First-principles data

## C38H18O12S2 (space group P-1)
r²SCAN+rVV10 results
calculated least direct gap: 1.87 eV

## C15H14F2O3S (space group P-1)
DFT-HSE06 results
calculated least direct gap: 4.91 eV
calculated band gap with spin-orbit coupling: 4.91 eV

## CrO2 (chromium dioxide) (space group #62)
DFT-HSE06 results
calculated least direct gap: 1.56 eV
density: 4.47 g/cm³
energy above competing phases: 117 meV/atom
experimental value: CrO2 (rutile, P42/mnm): density = 4.89 g/cm³ (X-ray density)

## tetragonal CsAuBr3 perovskite
LAK results
calculated least direct gap: 0.79 eV
experimental value: band gap = 1.6 eV

## LiHgBr3 (space group #36)
DFT-HSE06 results
calculated least direct gap: 2.89 eV
calculated band gap with spin-orbit coupling: 2.80 eV
calculated least direct gap with spin-orbit coupling: 2.81 eV

## Ba2CuO2I (space group P21/m)
DFT-HSE06 results
calculated least direct gap: 3.89 eV
calculated band gap with spin-orbit coupling: 3.88 eV

## CuTaSe3 (space group #62)
DFT-HSE06 results
calculated least direct gap: 0.80 eV
calculated band gap with spin-orbit coupling: 0.70 eV
calculated least direct gap with spin-orbit coupling: 0.72 eV

## calcium metaborate-I
DFT-HSE06 results
calculated least direct gap: 7.29 eV
calculated band gap with spin-orbit coupling: 7.12 eV

## C14H4Br10 (space group P-1)
r²SCAN+rVV10 results
calculated least direct gap: 2.76 eV

## Al14As3P11 (space group #143)
r²SCAN+rVV10 results
calculated least direct gap: 2.41 eV

## KNaCrO4 (space group #156)
DFT-HSE06 results
calculated least direct gap: 4.50 eV
calculated band gap with spin-orbit coupling: 4.45 eV

## BeZrN2 (space group #156)
DFT-r2SCAN results
calculated least direct gap: 2.86 eV

## Cu2MgSiS4 (space group Pmn21)
HSEsol results
calculated least direct gap: 3.08 eV
experimental value: band gap = 3.2 eV (orthorhombic)

## PbYCuS3 (space group #62)
DFT-HSE06 results
calculated least direct gap: 2.53 eV
calculated band gap with spin-orbit coupling: 2.09 eV
calculated least direct gap with spin-orbit coupling: 2.25 eV

## Ni3TeO6 (nickel orthotellurate) (space group #146)
DFT-HSE06 results
calculated least direct gap: 3.45 eV
calculated band gap with spin-orbit coupling: 3.36 eV
experimental value: band gap = 2.6 eV (single crystal, optical transmittance), optical gap = 2.6 eV (roughly, the onset of strong interband transitions, at 4.2 and 300 K, from optical transmittance, on a single crystal)

## rhombohedral Sb2Se3 (space group R-3m)
DFT-HSE06 results
calculated least direct gap: 0.32 eV
experimental value: Sb2Se3 (orthorhombic, Pnma): smallest direct gap = 1.17 eV (298 K)